| crystal | symmetry | case | method | remark | result | observed |
|---|---|---|---|---|---|---|
| Y3Ga | Immm | - | r²SCAN | - | unscreened plasma energy of free electrons 3.09 eV; least unscreened plasma energy over polarisations 2.64 eV; lowest plasmon 12.95 eV; sunlight absorbed by an opaque piece 44 %; daylight through a 10 nm film 24 %; width of hyperbolic range 0.00 eV | - |
| tetragonal ZrTa₂Ga₄ | I4/mmm | - | r²SCAN | - | shear modulus 90.0 GPa; Young's modulus 226 GPa; Poisson ratio 0.25; density 10.3 g/cm³; hydrostatic bulk modulus 152 GPa; universal anisotropy index 0.43 | - |
| orthorhombic Bi₂Se₂S | Pnma | - | r²SCAN+rVV10 | - | bulk over shear modulus 2.32; longitudinal sound speed 2.75 km/s; transverse sound speed 1.44 km/s; mean sound speed 1.61 km/s; Debye temperature 159 K; minimum lattice thermal conductivity 0.35 W/(m K) | - |
| tetragonal VAu₄ | I4/m | - | r²SCAN | - | magnetic moment 0.0 μB per atom | saturation moment per atom 0.2013 μB (pulsed-field magnetization) |
| monoclinic BaSc(BO₃)₂ | C2/c | - | r²SCAN shifted to the HSE06 gap | - | computed onset above band gap 0.03 eV; onset of direct absorption at 10 per μm 0.84 eV; direct absorption at 589 nm 7.2 per μm; efficiency of an ideal solar cell 0.5 μm thick by direct absorption 18.5 % | - |
| alpha-Si₃N₄ | - | As interstitial | DD-RSH-CAM | further charges may be stable | transition level above valence band (0/-1) 4.16 eV; transition level below conduction band (0/-1) 3.13 eV; transition level above valence band (-1/-2) 5.69 eV; transition level below conduction band (-1/-2) 1.61 eV; transition level above valence band (-2/-3) 5.85 eV; transition level below conduction band (-2/-3) 1.45 eV | - |
| Sc3CrO6 | R-3 | - | r²SCAN | - | volume 11 Å³ per atom | - |
| hexagonal ordered W₀.₅Mo₀.₅S₂ | P6̄m2 | antisite W on the Mo sublattice, in the growth regime where the defect forms most readily | r²SCAN+rVV10 with HSE06 band edges | - | formation energy with Fermi level in mid gap 0.03 eV | - |
| Hg2ZnF6 | Cmce | - | r²SCAN | - | density 8.71 g/cm³; cohesive energy 2.72 eV/atom | - |
| NiGeTe | Pmn21 | - | r²SCAN | - | colour CIELAB (L*) 82; colour CIELAB (a*) 0.00; colour CIELAB (b*) 0.00; colour CIELAB (C*) 0.00 | - |
| RuIr3Ga4 | Im-3m | (211) surface | r²SCAN | - | work function 4.8 eV | - |
| rock-salt InSe | - | - | PBEsol | - | bulk modulus 59 GPa | bulk modulus 51.2 GPa (rock-salt, high-pressure phase, equation of state extrapolated to zero pressure, powder XRD) |
| triclinic SbPS₂Se₂ | P1 | - | TASK | - | electron effective mass 0.32 electron masses | - |
| Ga3AlP4 | I-42m | Cr on Ga's site | the study of a defect (r²SCAN, against HSE06's band edges) | - | defect's formation energy in mid-gap, under the growth that favours it 1.51 eV | - |
| Pb3Po2Br2 | C2/m | - | r²SCAN+rVV10 | - | mean Bader charge (Pb) 0.81 e; mean Bader charge (Po) -0.57 e; mean Bader charge (Br) -0.64 e | - |
| diamond-cubic Ge | - | defect pair of a vacancy and a F interstitial | HSE06 | - | transition level above valence band (-2/-3) 0.73 eV; transition level below conduction band (-2/-3) 0.01 eV | - |
| Cd4TeSe3 | P-43m | - | r²SCAN+rVV10 | - | electrons per atom (filled shells, Se 4p) 5.2; band centre from the valence band top (filled shells, Se 4p) -2.14 eV | - |
| CuMnO2 | C2/m | Mn 2p3/2 core level | HSE06 | - | binding energy from the valence band top 638.22 eV | - |
| Cs2LiScAs2 | Ibam | - | r²SCAN+rVV10 | - | energy above hull 0.0 meV/atom; cohesive energy 3.25 eV/atom; density 4.20 g/cm³ | - |
| orthorhombic Cs₂KTiF₆ | Immm | - | r²SCAN+U | - | magnetic moment 0.1 μB per atom | - |
| triclinic KCoCrF₆ | P1̄ | - | HSE06 | - | computed least direct gap 4.15 eV | - |
| monoclinic SrNi₃ZnAl | P2/m | - | PBEsol | - | volume 15 Å³ per atom | - |
| CePt4P2 | Pnma | - | r²SCAN | - | electrons per atom (filled shells, Ce 5d) 2.2; band centre from the Fermi level (filled shells, Ce 5d) -3.69 eV; electrons per atom (filled shells, Ce 4f) 1.2; band centre from the Fermi level (filled shells, Ce 4f) -0.52 eV; electrons per atom (filled shells, Pt 5d) 8.8; band centre from the Fermi level (filled shells, Pt 5d) -3.93 eV | - |
| orthorhombic VNiRhIr | Pmmm | - | r²SCAN | - | nearest neighbours (Ni–Rh) 2.60 Å; nearest neighbours (V–Ir) 2.60 Å | - |
| tetragonal AgSbSeS | P4/mmm | - | r²SCAN | - | field gradient Vzz (Ag) 1.69 ×10²¹ V/m²; field gradient's asymmetry (Ag) 0.00; field gradient Vzz (Sb) -7.37 ×10²¹ V/m²; field gradient's asymmetry (Sb) 0.00; quadrupole coupling size (Sb) 96.8 MHz; highest NQR line (Sb) 29.0 MHz | - |
| tetragonal Ti₈NiPd₃ | P4/mmm | - | r²SCAN | - | mean Bader basin volume (Ni) 18.2 Å³; mean Bader basin volume (Pd) 21.3 Å³ | - |
| monoclinic Li₄Ca₂MgSi₂N₆ | C2/m | - | r²SCAN | - | lattice constant a 5.876 Å; lattice constant b 9.773 Å; lattice constant c 5.597 Å | a = 5.906, b = 9.817, c = 5.611 Å (single crystal, 293 K, single-crystal X-ray diffraction, on the paper's own axes) |
| monoclinic LiBe₂AsH₂ | P2₁/m | - | r²SCAN | - | electron density of states mass 1.5 m_e; effective density of conduction states at 300 K 4.7e+19 per cm³; distance to the next conduction band 0.24 eV; hole mass 0.96 m_e; hole density of states mass 1.2 m_e; effective density of valence states at 300 K 3.2e+19 per cm³ | - |
| cubic VZn₆ | Fm3̄m | - | r²SCAN | - | shear modulus 42.6 GPa; Young's modulus 110 GPa; Poisson ratio 0.30; density 6.76 g/cm³; hydrostatic bulk modulus 90.8 GPa; universal anisotropy index 1.0 | - |
| SmCuOTe | P4/nmm | - | r²SCAN | - | hole mass (in the ab plane) 0.41 m_e; hole mass (along c) 2.4 m_e | - |
| monoclinic LaIrAuSn₂ | P2₁/m | - | r²SCAN | - | field gradient Vzz (La) 5.86 ×10²¹ V/m²; field gradient's asymmetry (La) 0.05; quadrupole coupling size (La) 29.2 MHz; highest NQR line (La) 6.26 MHz | - |
| YTeAt | Pmmn | - | r²SCAN+rVV10 | - | energy above hull 1 meV/atom; density 6.00 g/cm³; formation energy with spin-orbit coupling -1.458 eV/atom | - |